Computed values

crystal, space group, functional, remark, E_f [eV/atom], lab value
trigonal Hf2ZrPbSe8, No. 156, vdW-DF2, -, -1.02, -
tetragonal KFe2As2, No. 139, r²SCAN, -, -0.40, -
cubic Ba2ZnPb, No. 225, SevenNet-0 (machine-learned potential), -, -0.45, -
orthorhombic VPd3Au2, No. 65, r²SCAN, not the ground state, -0.23, -
monoclinic Cu3AlGa2S6, No. 12, r²SCAN, -, -0.62, -
Sc3SbTe2, C2/c, PBEsol, -, -1.12, -
trigonal Cr2N, No. 162, HSE06+D3, -, -0.34, "formation enthalpy = -125.52 kJ/mol (single crystal, 298.15 K, adopted from combustion calorimetry and nitrogen equilibrium pressures)"
tetragonal YScAu, No. 107, r²SCAN, -, -0.57, -
monoclinic Pb4ZnSnHg2Te8, No. 12, vdW-DF2, doubtful: it includes the strain energy of another functional's geometry, -0.17, -
monoclinic ZrTa2NiSi4, No. 6, LAK, doubtful: it includes the strain energy of another functional's geometry, -0.36, -
tetragonal Co8Pd, No. 139, r²SCAN, -, 0.04, -
hexagonal TiPtSi, No. 186, r2SCAN+rVV10, -, -1.01, -
monoclinic Pt2Zn, No. 12, r²SCAN, -, -0.44, -
rhombohedral HgZn3S2Te2, No. 160, LDA, -, -0.48, -
hexagonal TaFe3B2, No. 191, r²SCAN, -, -0.17, -
trigonal ThPo2, No. 164, HSE06+D3, -, -0.96, -
hexagonal Y3RhPd2Ga3, No. 189, r²SCAN, -, -0.93, -
tetragonal Cu4CdZnSn2S8, No. 111, r²SCAN, -, -0.55, -
alpha-Cd3P2, -, vdW-DF3-opt2, -, -0.03, "formation enthalpy = -120 kJ/mol (298 K, thermochemical tables)"
tetragonal SrAgPO4, No. 82, r²SCAN, -, -2.30, -
monoclinic RbLiPbO3, No. 11, r2SCAN+rVV10, -, -1.45, -
monoclinic Na2Ni2NpS4, No. 12, r²SCAN, -, -1.21, -
zeta-V4C3, -, r²SCAN, -, -0.55, -
RhCu6Au2, Amm2, r²SCAN, -, 0.05, -